Formula & Symmetry & Case & Method & Remark & Result & observed \\
\hline
CaIn2As2 & #194 & - & r²SCAN+rVV10 & without LO-TO splitting & top zone-centre optical mode 233 1/cm & - \\
SrAlO(BO3) & #56 & - & r²SCAN & - & strontium electric field gradient (V_zz) 9.69 ×10²¹ V/m²; η_Q(Sr) 0.21; magnitude of e²qQ/h at the Sr site 71.4 MHz; highest ν_NQR(Sr) 11.9 MHz; aluminum electric field gradient (V_zz) -2.53 ×10²¹ V/m²; η_Q(Al) 0.42 & - \\
Hf2NbGa2 & P4/mbm & - & r²SCAN & - & hafnium electric field gradient (V_zz) -1.75 ×10²¹ V/m²; η_Q(Hf) 0.48; magnitude of e²qQ/h at the Hf site 143 MHz; highest ν_NQR(Hf) 29.9 MHz; niobium electric field gradient (V_zz) 6.40 ×10²¹ V/m²; η_Q(Nb) 0.00 & - \\
c-In2O3 & - & nearest-neighbor Hf_In–Vac_In pair & r²SCAN & - & binding energy E_b (positive = bound) for Hf_In[+] + Vac_In[3-] ⇌ (Hf_In–Vac_In)[2-] 1.52 eV & - \\
glaserite-type Na3Fe(PO4)2 & - & at T = 300 K & r²SCAN+U & - & cubic anharmonic force as a percentage of the harmonic force at classical thermal displacements 14; 4ph percentage of the scattering rate of heat-carrying modes 25; coherences' conductivity κ_C as a percentage of total lattice thermal conductivity 35 & - \\
Na3Ca3AlP4 & P63mc & - & r²SCAN & without LO-TO splitting & top zone-centre optical mode 421 1/cm & - \\
WFeB & #62 & - & r²SCAN & - & largest local moment 2.00 μ_B; saturation magnetization 0.00 T; abs(P(E_F)) 0.00 %; ferromagnetic stabilization energy relative to the lowest competing magnetic order -65 meV per magnetic atom & ordered moment 0.8 μB (for Fe, 8 K, neutron powder diffraction) \\
Cs6ZnS4 & P63mc & - & r²SCAN+rVV10 shifted to the HSE06 gap & - & long-wavelength refractive index 1.99; ε_∞ 3.96; 589 nm refractive index 2.09; Δn (long-wavelength limit) 0.007; optical anisotropy Δn (589 nm) 0.010; direct absorption edge (α = 1 μm⁻¹) 2.85 eV & - \\
MgBr2·H2O & #62 & - & r²SCAN+rVV10 & - & heat of formation -1.44 eV per atom & - \\
Mg4SnGe & #166 & - & r²SCAN & - & energy above the hull (EAH) 18 meV atom⁻¹; atomization energy per atom 2.62 eV per atom; D_calc 3.38 g/cm³; formation energy E_f calculated with spin–orbit coupling (SOC) -0.289 eV per atom & - \\
Y4MgAu & #216 & - & r²SCAN & - & magnesium electric field gradient (V_zz) 0.19 ×10²¹ V/m²; η_Q(Mg) 0.00; magnitude of e²qQ/h at the Mg site 0.914 MHz; highest ν_NQR(Mg) 0.274 MHz & - \\
rhombohedral Bi2Te3 & - & (0001) slab & r²SCAN+rVV10 & - & surface ionization potential 5.66 eV & Bi2Te3 (R-3m): surface ionisation energy 5.3 eV (photoemission threshold) \\
Rh3As2 & #164 & - & PBEsol & - & heat of formation -0.31 eV per atom & - \\
HfSbS & #12 & - & r²SCAN & - & band center ε_3p − E_F of occupied S states -4.12 eV & - \\
NaCuSe & #67 & (001) biaxial strain, ε = +2% & PBEsol & - & median optical transition energy E_med 4.490 eV; E_strained − E_unstrained 1.427 meV atom⁻¹; direction-averaged in-plane stress σ_ip (positive for tension) 0.478 GPa & - \\
SnGe2O6 & C2/c & - & r²SCAN shifted to the HSE06 gap & - & long-wavelength refractive index 1.76; ε_∞ 3.09; 589 nm refractive index 1.78; Δn (long-wavelength limit) 0.022; optical anisotropy Δn (589 nm) 0.024; V_d 41 & - \\
NaGdCoWO6 & P21 & - & r²SCAN+U and HSE06 & signs depend on the cell's orientation & piezoelectric constant e14 0.07 C m⁻²; piezoelectric constant e16 0.12 C m⁻²; piezoelectric constant e21 0.65 C m⁻²; piezoelectric constant e22 0.61 C m⁻²; piezoelectric constant e23 0.49 C m⁻²; piezoelectric constant e25 -0.16 C m⁻² & - \\
ZnSnSb1.5As0.5 & #122 & random mixed crystal & r²SCAN+rVV10 & - & average zinc–antimony nearest-neighbour (NN) separation 2.62 Å; average zinc–arsenic nearest-neighbour (NN) separation 2.48 Å; average tin–antimony nearest-neighbour (NN) separation 2.81 Å; average tin–arsenic nearest-neighbour (NN) separation 2.66 Å & - \\
Mn2FeNbO6 & #146 & - & r²SCAN+U & - & first moment of the normalized manganese partial phonon density of states 188 1/cm; first moment of the normalized iron partial phonon density of states 237 1/cm; first moment of the normalized niobium partial phonon density of states 241 1/cm; first moment of the normalized oxygen partial phonon density of states 411 1/cm & - \\
Ba2Mg2As2O & #12 & positive charge carriers (holes) & HSE06 + spin-orbit coupling & - & Seebeck coefficient at 300 K and a carrier concentration of 1e+18 cm⁻³ 598 μV/K; Seebeck coefficient at 300 K and a carrier concentration of 1e+19 cm⁻³ 401 μV/K; Seebeck coefficient at 300 K and a carrier concentration of 1e+20 cm⁻³ 214 μV/K; Seebeck coefficient at 300 K and a carrier concentration of 1e+21 cm⁻³ 56 μV/K & - \\
Mg3Ni2PtIn3 & #189 & - & r²SCAN & - & Ni 3d projected DOS at the Fermi level (states/eV per Ni atom) 0.46; Pt 5d projected DOS at the Fermi level (states/eV per Pt atom) 0.17; In 5s projected DOS at the Fermi level (states/eV per In atom) 0.075; In 5p projected DOS at the Fermi level (states/eV per In atom) 0.40 & - \\
Ca6Rh2Ag & #71 & - & r²SCAN & - & plasma energy 2.44 eV; root mean square (RMS) electron velocity on the Fermi surface 3.59 ×10⁵ m/s; ρ_0 × λ 31.6 ×10⁻¹⁶ Ω m²; ω_p,min 2.25 eV; plasma frequency along the direction where it is highest 2.61 eV; resistivity × MFP along the best axis 28.2 ×10⁻¹⁶ Ω m² & - \\
TiCu2Al & #225 & Au_Al, 1/8 substitution & r²SCAN-L & - & density of electronic states g(E) within roughly 0.4 eV on either side of the Fermi level 0.397 states/eV per atom & - \\
Sn2Ge2AsO7 & #8 & distant dopant pair & PBEsol & - & shortest As–As distance 4.356 Å & - \\